HSE06 gives Al2 Ca1 Cu1 Ga1 (space group I4mm) a lowest q = 0 optical phonon frequency ν_opt (minus sign if imaginary) of 131.4 cm^-1.
r2SCAN gives P5 Y6 (space group C2/m) a number of electrons outside the atoms per formula unit of 0.33.
r2SCAN predicts that C2 Li1 Lu1 O6 (space group R-3) has an electric field gradient Vzz at Li of -0.043 ×10²¹ V/m², an electric field gradient asymmetry η at the lithium nucleus of 0.00, a magnitude of the Li quadrupole coupling constant of 0.042 MHz, a highest zero-field quadrupole resonance frequency of the Li nuclei of 0.021 MHz, an electric field gradient Vzz at Lu of -8.37 ×10²¹ V/m² and an electric field gradient asymmetry η at the lutetium nucleus of 0.00.
PBEsol predicts that N1 Pt1 V3 (space group Pm-3m) has a heat of formation of -0.90 eV per atom.
r2SCAN with HSE06 band edges gives interstitial O (O_{i}) in O14 P5 Sb1 (space group Pnma) a zero-phonon line for electron capture in charge state 0 of 4.39 eV, a reorganization energy for electron capture by the q = 0 defect of 4.17 eV, an avg. phonon energy (e⁻ capture at q = 0) of 66 meV, a lower bound on the Huang–Rhys factor S for electron capture in charge state 0 of 63.5 and a classical barrier height Eb for radiationless electron capture at defect charge 0 of 0.00 eV.
r2SCAN predicts that Au3 Cu1 Sc4 (space group R-3m) has a cell volume per atom of 18.9 Å³/atom.
As measured, Ag2Ta4O11 (R-3c) has a band gap of 3.9 eV (powder). HSE06 predicts that Ag2Ta4O11 (space group R-3c) has a computed band-gap energy of 4.15 eV.
r2SCAN+rVV10 predicts that cubic TiW(111) [bcc (111)] on top of trigonal CaMg2Sb2(0001), lattice match 4 has a smallest cross-interface atomic separation of 2.76 Å and an interface dipole of 0.359 eV.
r2SCAN+rVV10 shifted to the HSE06 gap predicts that C6H8Cl2F3N3 (space group Cmcm) has a long-wavelength index of refraction of 1.74, a clamped-ion dielectric permittivity ε(∞) of 3.01, a refractive index at 589 nm of 1.78, a Δn (long-wavelength limit) of 0.249, a birefringence at 589 nm of 0.289 and an Abbe number Vd of 24.
As measured, TaS2 (P63/mmc) has a volume of 19.18 Å³/atom (diffraction). r2SCAN+D3(BJ) predicts that 2H-TaS2 (space group P63/mmc) has a cell volume per atom of 19.6 Å³/atom.
PBEsol gives As1 Ba1 Rb1 (space group P4/nmm) a lowest q = 0 optical phonon frequency ν_opt (minus sign if imaginary) of 40.93 cm^-1.
r2SCAN+U predicts that O7 Sr1 V3 (space group Pnma) has a r.m.s. amplitude of vibration of oxygen parallel to the a axis at 298 K of 0.119 Å, a root-mean-square displacement of oxygen atoms along b at 298 K of 0.098 Å and an O c-axis RMS displacement at 298 K of 0.107 Å.
HSE06 predicts that the (101) surface of stannite-type Cu2FeSnSe4 (outermost layer Sn, subsurface Se, from the bulk band edges) has an E_vac − E_CBM of 4.09 eV.
PBEsol predicts that Ge1 Si11 (space group Pmm2) has a bulk modulus B0 of 92 GPa.
HSE06 predicts that MgZrS2 (space group P63/mmc) has a cell volume per atom of 17.4 Å³/atom.
LDA gives Cu1 Ga3 Sc2 (space group P3m1) (remark: doubtful: it includes the strain energy of another functional's geometry) a heat of formation of -0.62 eV per atom.
r2SCAN predicts that Al8 Ir2 W1 (space group Immm) has a bulk modulus B0 of 164 GPa.
r2SCAN+rVV10 gives Ga1 In1 Li2 Se4 (space group I-4) a dNN(Ga–Se) of 2.41 Å, a dNN(Li–Se) of 2.51 Å and a dNN(In–Se) of 2.59 Å.
r2SCAN+rVV10 gives Li2 Se3 Sn2 (space group C2/m) a cell volume per atom of 23.8 Å³/atom.
r2SCAN+rVV10 with HSE06 band edges predicts that the rhombohedral ZrCl2(0001)/cubic CdSe(110) interface has a valence band offset (ZrCl2 relative to CdSe) of 1.59 eV and a conduction band offset (ZrCl2 relative to CdSe) of 1.56 eV.
r2SCAN+rVV10 gives As2 Bi1 La6 Se3 (space group C2/m) a R at λ = 450 nm of 28 %, a R at λ = 550 nm of 29 %, a R at λ = 633 nm of 23 % and a R at λ = 650 nm of 22 %.
r2SCAN predicts that Cd3 Hg1 S4 (space group Cmmm) has a lowest q = 0 optical phonon frequency ν_opt (minus sign if imaginary) of -127.5 cm^-1.
r2SCAN+rVV10 predicts that Ca2 Pb1 S3 (space group P-3m1) has a heat of formation of -1.86 eV per atom.
LDA gives Pb6 S7 Sn1 (space group R-3m) (remark: doubtful: the gap is so narrow that the bands may be crossed or inverted) a computed band-gap energy of 0.10 eV.